At the HSE06 level, As2SeS2 [P21/c, No. 14] shows a theoretical band gap E_g of 1.79 eV. Experimentally, As2SeS2 (amorphous) has an optical gap of 1.79 eV (298 K, photon energy where absorption coefficient is about 8 cm-1, optical transmission).
At the CAM-B3LYP level, Ruddlesden–Popper Sr3Ti2O7 [I4/mmm] (on the r2SCAN structure) shows a theoretical band gap E_g of 6.53 eV. Experiment gives it a band gap of 3.14 eV (powder, UV-visible diffuse reflectance).
According to r²SCAN, magnesium silicide [Fm-3m, No. 225] (+0.8% [111] uniaxial strain) has a theoretical band gap E_g of 0.43 eV. In experiments on unstrained Mg2Si (antifluorite, Fm-3m), the band gap is 0.77 eV (0 K).
According to HSE06@PBE, InGa7Se7S [P3m1] (at 1.5 GPa) has a theoretical band gap E_g of 1.61 eV.
According to PBEsol, FeCo4ZnGa2 [P4/mmm, No. 123] has a theoretical band gap E_g of 0.00 eV.
At the r²SCAN level, Fe2AuAl [P4mm, No. 99] shows a theoretical band gap E_g of 0.00 eV.
According to HSE06+D3(BJ), CBr4N2S3 [Pna21, No. 33] (at 3 GPa) has a theoretical band gap E_g of 2.12 eV.
According to HISS, SnGeS3 [P21/c, No. 14] (geometry: r2SCAN-rVV10) has a theoretical band gap E_g of 2.50 eV. As measured, SnGeS3 (P21/c) has a band gap of 2.23 eV.
At the HSE06 level, Pb2TeO5 [C2/c] shows a theoretical band gap E_g of 3.40 eV.
At the LDA level, cubic SrVO3 (+4.5% shear deformation between [110] and [001]) shows a theoretical band gap E_g of 0.00 eV.
At the HSE06 level, IrSbAs [P21/c, No. 14] shows a theoretical band gap E_g of 0.56 eV. Experiment gives IrSbAs (phase not stated) a band gap of 0.4 eV (ceramic, approximate thermal gap, sintered sample, data up to 800 K, resistivity versus temperature).
At the r²SCAN level, GdNiSi2 [Cmcm, No. 63] shows a theoretical band gap E_g of 0.00 eV.